Calculated properties

Task: estimate the r²SCAN result for ScTi2Al3 [Imma].
Answer: volume 17 Å³/atom

Task: estimate the r²SCANh result for triclinic Ag12Al12TeSe12S11 [No. 1].
Answer: volume 23 Å³/atom

Task: estimate the r²SCAN result for La2CuAu3 [Fmmm].
Answer: volume 23 Å³/atom

Task: estimate the LDA result for hexagonal LuCuSn [No. 186].
Answer: volume 19 Å³/atom

Q: What does r²SCAN+rVV10 give for cubic Cs2KRhI6 [No. 225]?
A: The volume is 42 Å³/atom.

Q: What does r²SCAN+rVV10 give for trigonal MgCePt2P2 [No. 164]?
A: The volume is 18 Å³/atom.

Task: estimate the r²SCAN result for Ta5Al3C [P63/mcm].
Answer: volume 15 Å³/atom

Q: What does GGA-PBEsol give for Sr2Ca2NiCo3 [Pmm2] (1 + 1 superlattice)?
A: The volume is 23 Å³/atom.

Q: What does r²SCAN give for orthorhombic ScCo2B6 [No. 71]?
A: The volume is 8 Å³/atom.

Q: What does GGA-PBEsol give for VZnGa [P63/mmc]?
A: The volume is 14 Å³/atom.

Task: estimate the r²SCAN+rVV10 result for wurtzite HgSe [No. 186].
Answer: volume 29 Å³/atom
In experiments on HgSe (F-43m), the volume is 28.15 Å³/atom (diffraction).

Task: estimate the r²SCAN result for tetragonal Nb4N5 [No. 87].
Answer: volume 11 Å³/atom
Experimentally, it has a volume of 11.28 Å³/atom (diffraction).

Task: estimate the r²SCAN result for Sr2Rh4SnSb3 [P-4m2].
Answer: volume 22 Å³/atom

Q: What does r²SCAN give for inverse spinel MgGa2O4 [No. 74]?
A: The volume is 10 Å³/atom.

Q: What does r²SCAN give for pyrochlore Bi2Sn2O7 [Fd-3m]?
A: The volume is 14 Å³/atom.

Task: estimate the r²SCAN result for triclinic RbK6NaO [No. 1].
Answer: volume 56 Å³/atom